Calculated properties

Q: What does HSE06 give for BaCo2As2O8 [R-3, No. 148]?
A: The size of the largest magnetic moment inside any cobalt atomic sphere is 2.63 μ_B.
Experiment gives BaCo2As2O8 (R-3) an ordered moment of 2.5 μB (single crystal, for Co, 1.8 K, VSM).

Task: estimate the r2SCAN result for Sr3Cu4Si2 [C2/m].
Answer: bulk elastic modulus 55 GPa